{"formula": "HfZrCoNi", "sg": "Amm2", "xc": "r²SCAN", "enthalpy of formation [eV per atom]": -0.36}
{"formula": "Ca2PdSn2", "sg": "P4/mbm", "xc": "r²SCAN", "enthalpy of formation [eV per atom]": -0.72}
{"formula": "LaCuIn2Si", "sg": "Imm2", "xc": "r²SCAN", "enthalpy of formation [eV per atom]": -0.34}
{"formula": "Na2LiInP2", "sg": "Ibam", "xc": "r²SCAN", "enthalpy of formation [eV per atom]": -0.59}
{"formula": "Pb5ZrTi4O15", "sg": "Cmm2", "xc": "r²SCAN", "enthalpy of formation [eV per atom]": -2.57}
{"formula": "Mg3Ag3Ga8", "sg": "Immm", "xc": "r²SCAN", "enthalpy of formation [eV per atom]": -0.09}
{"formula": "C6H4Br2O2Se", "sg": "Pc", "xc": "r2SCAN+D3(BJ)", "enthalpy of formation [eV per atom]": -0.14}
{"formula": "MAX-phase Ti2GaC", "xc": "r²SCAN", "enthalpy of formation [eV per atom]": -0.85}
{"formula": "Mo2(PO4)3", "sg": "P1", "xc": "r2SCAN+U", "enthalpy of formation [eV per atom]": -2.29}
{"formula": "Ni3Sn", "sg": "P63/mmc", "xc": "r²SCAN", "enthalpy of formation [eV per atom]": -0.13, "expt.": "formation enthalpy = -0.243 eV per atom"}
{"formula": "Mg6Hf9N16", "sg": "I-42m", "xc": "HSE", "enthalpy of formation [eV per atom]": -1.56}
{"formula": "C6H2Br2ClF", "sg": "P2_1/c", "xc": "r2SCAN+rVV10", "enthalpy of formation [eV per atom]": -0.14}
{"formula": "UWC2", "sg": "Pnma", "xc": "r²SCAN", "enthalpy of formation [eV per atom]": -0.38}
{"formula": "Pb2TmPaS6", "sg": "R3", "xc": "r2SCAN+rVV10", "enthalpy of formation [eV per atom]": -1.47}
{"formula": "HoMnFeGaC", "sg": "C2/m", "xc": "r²SCAN", "enthalpy of formation [eV per atom]": -0.33}
{"formula": "beta-TaNO", "xc": "DFT-LDA", "enthalpy of formation [eV per atom]": -2.34}
{"formula": "Nb3TiCN3", "sg": "P4mm", "xc": "r²SCAN", "enthalpy of formation [eV per atom]": -1.20}
{"formula": "Ti5Ga3Al", "sg": "P6_3/mcm", "xc": "r²SCAN", "enthalpy of formation [eV per atom]": -0.46}
{"formula": "NaPbI3", "sg": "R3c", "xc": "r2SCAN+rVV10", "enthalpy of formation [eV per atom]": -1.00}
{"formula": "LaOs2Al2B", "sg": "P4/mmm", "xc": "GGA-PBEsol", "enthalpy of formation [eV per atom]": -0.50}
{"formula": "TiPdAl", "sg": "P6_3/mmc", "xc": "RPA@r2SCAN", "remark": "doubtful: it includes the strain energy of another functional's geometry", "enthalpy of formation [eV per atom]": -0.68}
{"formula": "Ba2Pd3Sn5", "sg": "Ibam", "xc": "r²SCAN", "enthalpy of formation [eV per atom]": -0.71}
{"formula": "Zr3Pt", "sg": "Pm-3n", "xc": "DFT-LDA", "enthalpy of formation [eV per atom]": -0.62}
{"formula": "Nb3Fe7CoAl", "sg": "P3m1", "xc": "r²SCAN", "enthalpy of formation [eV per atom]": -0.09}